Calculated properties

When AgCuO2 (silver copper oxide) (P21/c) is calculated with r2SCAN meta-GGA, the calculated band gap is 0.05 eV.
When weberite Na2NiInF7 is calculated with r2SCAN+U and HSE06, the strongest infrared line is 427 cm-1, the strongest infrared line's intensity is 207 km/mol, the total infrared intensity is 2058 km/mol and the highest polar longitudinal frequency is 551 cm-1.
We ran r2SCAN meta-GGA on GeSi2O6 (C2/c) (at 600 K) and found that its isochoric heat capacity is 2.52 MJ/(m³ K).
When HfZrAs2Te2 (Imm2) is calculated with r2SCAN meta-GGA, the field gradient Vzz (Hf) is -12.0 ×10²¹ V/m², the field gradient's asymmetry (Hf) is 0.92, the quadrupole coupling size (Hf) is 978 MHz, the highest NQR line (Hf) is 190 MHz, the field gradient Vzz (Zr) is -4.66 ×10²¹ V/m² and the field gradient's asymmetry (Zr) is 0.89.
When V3SBr7 (Cm) is calculated with r2SCAN+U+rVV10, the site moments (S) is -0.10 μB.
We ran PBE+U on tetragonal BaMoO4 and found that its volume is 17.3 Å³/atom. When it is measured, the volume is 16.67 Å³/atom (298 K, diffraction).
We ran r2SCAN+rVV10 on CsLiZnCl4 (cesium lithium zinc chloride) (P21/m) and found that its energy above hull is 29 meV/atom, its cohesive energy is 3.25 eV/atom and its density is 3.14 g/cm³.
We ran r2SCAN meta-GGA on the Hf-Pd-Au-Al compound HfPdAuAl (F-43m) and found that its volume is 17.0 Å³/atom.